First-principles data

[HSE06+D3] monoclinic CAsF5N2OTe2 (P2_1/c, No. 14): calculated energy gap = 2.29 eV
[DFT-r2SCAN] hexagonal OsRuB4 (P-6m2, No. 187): net magnetic moment μ = 0.00 μ_B/atom
[DFT-r2SCAN] monoclinic Pd9Y2Sb3 (C2/c, No. 15): Drude plasma frequency = 2.87 eV, r.m.s. Fermi speed = 3.82 ×10⁵ m/s, product of resistivity and mean free path = 25.0 ×10⁻¹⁶ Ω m², min. plasma freq. = 2.33 eV, ω_p,max = 3.14 eV, ρ_0λ along the best axis = 21.0 ×10⁻¹⁶ Ω m²
[OFR2] tetragonal NiMg7O8 (P4/mmm, No. 123): calculated energy gap = 0.31 eV
[DFT-r2SCAN] rhombohedral BiCe3Na4S8 (R-3m, No. 166): E_hull = 0.0 meV per atom, crystal binding energy relative to isolated atoms = 4.42 eV/atom, mass density = 4.12 g/cm3, E_form (SOC) = -1.766 eV/atom
[HSE06+BSE] monoclinic InCaCsBr2Cl4 (C2, No. 5): E_b (lowest direct exciton) = 1.694 eV, lowest bright exciton energy = 3.591 eV, refractive index at λ = 589 nm from the Bethe–Salpeter equation = 1.830
[DFT-r2SCAN] monoclinic NbYSr2O6 (P2_1/c, No. 14), (001) slab, terminated by O over 2 Sr, from the bulk band edges: valence band maximum below the vacuum level = 4.50 eV
[r2SCAN+rVV10] cubic AgTe3 (Im-3m, No. 229): average interband ε₂ between 800 and 2500 nm = 36
[DFT-r2SCAN] tetragonal Pt4PdMnAs (P4/mmm, No. 123): mean Bader effective charge Q_B of Mn = 1.12 e, mean Bader effective charge Q_B of Pd = -0.13 e, mean Bader effective charge Q_B of Pt = -0.36 e, mean Bader effective charge Q_B of As = 0.47 e
[PET-OMat-S (machine-learned potential)] tetragonal Pd2Si (P4/nmm, No. 129): ΔH_f = -0.63 eV/atom [measured: Pd2Si (P-62m): formation enthalpy -240 kJ/mol, or -0.828 eV/atom (298 K)]
[r2SCAN+rVV10 shifted to the HSE06 gap] tetragonal CdFrP (P4/nmm, No. 129): calculated excess of the optical onset over the energy gap = 0.13 eV, photon energy hν at the 10 per micron onset of direct absorption = 2.41 eV, α_direct at λ = 589 nm = 6.3 per μm, ideal solar cell efficiency η (thickness L = 0.5 μm, direct absorption) = 27.5 %
[r2SCAN+U] YMnPaO6 (P312): ab-plane hole mass = 1.7 m₀, hole effective mass along c = 0.96 m₀
[DFT-r2SCAN] Ta3VRu2 (Cmmm): incompressibility = 254 GPa
[r2SCAN+U] BaMo0.5Nb0.5O3 (Pm-3m), random alloy: ⟨d_NN(Mo–O)⟩ = 2.10 angstrom, ⟨d_NN(Nb–O)⟩ = 2.01 angstrom
[r2SCAN+U] Li4CrW2SbO12 (P1): zz component of the Cr electric-field-gradient tensor in its principal axis system = 1.64 ×10²¹ V/m², Cr-site field-gradient asymmetry parameter = 0.24, Cr quadrupolar coupling constant C_Q (absolute value) = 5.93 MHz, highest-frequency Cr NQR line = 2.99 MHz, zz component of the Sb electric-field-gradient tensor in its principal axis system = -3.12 ×10²¹ V/m², Sb-site field-gradient asymmetry parameter = 0.37
[optB88-vdW] hexagonal SnMn3 (P6_3/mmc, No. 194): G (polycrystalline average) = 49.7 GPa, Young's modulus (isotropic average) = 130 GPa, Poisson coefficient ν in the isotropic approximation = 0.310, elastic stiffness constant C11 = 206 GPa, elastic stiffness constant C12 = 83.2 GPa, elastic stiffness constant C13 = 57.5 GPa [measured: C13 18.1 GPa (hexagonal kagome, antiferromagnetic, single crystal, 300 K, resonant ultrasound spectroscopy)]
[DFT-r2SCAN] tetragonal Rh4YCaGe4 (P4/mmm, No. 123): incompressibility = 128 GPa
[r2SCAN + spin-orbit coupling] hexagonal NiCoLa (P-6m2, No. 187): μ_orb of Co (spins ∥ [120]) = 0.080 Bohr magnetons, μ_orb of Ni (spins ∥ [120]) = 0.014 Bohr magnetons, local orbital moment on Co for spin quantisation along the a axis = 0.071 Bohr magnetons, local orbital moment on Ni for spin quantisation along the a axis = 0.013 Bohr magnetons
[DFT-r2SCAN] monoclinic MoTaTi4 (C2/m, No. 12): shear modulus = 53.5 GPa, Young's modulus = 142 GPa, Poisson's ratio = 0.33, mass density = 7.69 g/cm3, bulk modulus = 140 GPa
[r2SCAN+rVV10] I4/mmm TaNi2(110) on P4/mmm CoPt(101): work of separation W_sep = 4.89 J m-2, minimum atom–atom distance between film and substrate = 2.58 angstrom, CPD = -0.33 eV
[r2SCAN+U] triclinic Ca2Cr(PO4)2·2H2O (P-1, No. 2): chromium 3d occupation number per atom = 4.4, barycentre of the filled part of the Cr 3d band referenced to the valence band edge E_v = -1.72 eV, hydrogen 1s occupation number per atom = 0.4, barycentre of the filled part of the H 1s band referenced to the valence band edge E_v = -9.81 eV, phosphorus 3p occupation number per atom = 1.0, barycentre of the filled part of the P 3p band referenced to the valence band edge E_v = -7.31 eV
[r2SCAN + spin-orbit coupling] trigonal Sn2Bi2Te5 (P-3m1, No. 164), electrons in the conduction band (remark: The undoped crystal's own electrons and holes change the coefficient by 10 μV/K or more up to 10¹⁹ per cm³ at 300 K, up to 10²⁰ at 600 K and up to 10²⁰ at 900 K, and the second set's often at heavier doping and lower temperature too. Those values, of which some even have their sign reversed, hang on the overlap, and on giving electrons and holes the same relaxation time. r2SCAN can close a real gap. HSE06 gives these bands no gap): Seebeck coefficient at 900 K and a carrier concentration of 1e+18 cm⁻³ = 95 uV/K, Seebeck coefficient at 900 K and a carrier concentration of 1e+19 cm⁻³ = 89 uV/K, Seebeck coefficient at 900 K and a carrier concentration of 1e+20 cm⁻³ = 21 uV/K, Seebeck coefficient at 900 K and a carrier concentration of 1e+21 cm⁻³ = -102 uV/K
[DFT-r2SCAN] Heusler TiCo2Ge, (100) slab, terminated by half a plane of Co over TiGe: surface energy = 2.68 J m-2
[r2SCAN+U] monoclinic VZn2O4 (C2/m, No. 12): net magnetic moment μ = 0.14 μ_B/atom
[DFT-r2SCAN] Zr3ZnIn2 (P4/mmm), (110) surface, 6.5 Å film: ⟨d_NN⟩ = 2.984 angstrom, film thickness measured between the outermost atomic centers = 4.676 angstrom, shortest interatomic contact = 2.856 angstrom
[DFT-HSE06] orthorhombic ordered Cd0.5Zn0.5Te (Pna2_1, No. 33), -1.2% strain applied along the [001] axis: calculated energy gap = 1.91 eV
[r2SCAN+rVV10 and r2SCAN] rhombohedral CaSb2Te4 (R-3m, No. 166): electron Fröhlich coupling constant = 0.454, binding energy of the electron polaron = 7.8 meV, polaron effective mass m*_p (electron) = 0.18 m₀, α_h = 0.585, hole polaron binding energy = 10 meV, hole-polaron mass m_pol = 0.32 m₀
[DFT-r2SCAN] orthorhombic FeMn3 (Cmcm, No. 63): Fe magnetic moment = 2.41 Bohr magnetons
[DFT-PBEsol] triclinic SrAs2Se3S (P1, No. 1): effective mass of electrons = 0.23 m₀
[harmonic phonons (r2SCAN, with PBEsol+U's Born charges)] monoclinic Ni2CaO4 (P2_1/m, No. 11): r2SCAN-calculated energy of zero-point motion = 69.7 meV per atom, phonon cutoff frequency from r2SCAN = 635 cm⁻¹, lowest phonon frequency at cell-doubling wave vectors from r2SCAN (negative values denote imaginary modes) = 64 cm⁻¹, upper bound over lower bound of the lowest forbidden phonon frequency range (DFT-r2SCAN, 1 if there is none) = 1, r2SCAN harmonic volumetric specific heat at 298 K = 2.8 MJ/(m³·K)
[DFT-HSE06] beta-Si3N4 (P63/m), Al on Si's site next to Hf on Si's site: total magnetization for charge state q = 0 = 1 Bohr magnetons, total magnetization for charge state q = -1 = 0 Bohr magnetons
[DFT-r2SCAN] tetragonal Ti3Se (P4_2/n, No. 86): zz component of the Se electric-field-gradient tensor in its principal axis system = -2.31 ×10²¹ V/m², Se-site field-gradient asymmetry parameter = 0.84